First-principles data

GeIn₄STe₆ (P3̄m1) by DFT-LDA -> DOS near E_F (about ±0.4 eV) 0.366 states/eV per atom
NH₄Y(SO₄)₂·H₂O (P2₁/c) by r2SCAN shifted to the HSE06 gap -> direct absorption onset at α = 1 μm⁻¹ 7.68 eV, calculated absorption onset relative to the band gap 0.08 eV, direct absorption onset at α = 10 μm⁻¹ 8.34 eV, direct contribution to the absorption coefficient at 589 nm 0.00 per μm, ideal solar conversion efficiency of a 0.5 micron thick PV cell without phonon-assisted absorption 0.0 %
CuZnTe2 (R3m) by r2SCAN+rVV10 -> interband ε_2 at 3 eV 2.2, interband ε_2 at 5 eV 13
BiPO₄ (bismuth phosphate) (Cmcm), at 8 GPa by r2SCAN+D4 -> lowest ω_opt(Γ) (< 0 if imaginary) -30.12 cm-1, average high-frequency dielectric constant 4.042, n_avg (long-wavelength limit, mean over directions) 2.010
Ti3VC2P2 (P3m1) by r2SCAN meta-GGA -> nearest-neighbour V–C distance 2.11 angstrom, nearest-neighbour Ti–C distance 2.15 angstrom, nearest-neighbour V–P distance 2.42 angstrom, nearest-neighbour Ti–P distance 2.49 angstrom
Cu2In2Te3S (C2), Mg on Cu's site, in the growth that favours it most by r2SCAN+rVV10 with HSE06 band edges -> formation energy with the Fermi level at midgap 0.93 eV
Cs₂WBr₆ (cesium hexabromotungstate(IV)) (Fm3̄m) by PET-OMAD-S (machine-learned potential) -> volume per atom 32.6 Å3/atom [observed: volume 34.34 Å³/atom (diffraction)]
gold indium tin sulfide AuIn₃Sn₂S₈ (R3m) by r2SCAN meta-GGA -> interband transition threshold 0.78 eV, opaque-surface solar absorptance α_sol 71 %, daylight transmission at 10 nm thickness 60 %, spectral width of the indefinite-permittivity range 0.00 eV, average imaginary part of the interband relative permittivity (800–2500 nm) 3.8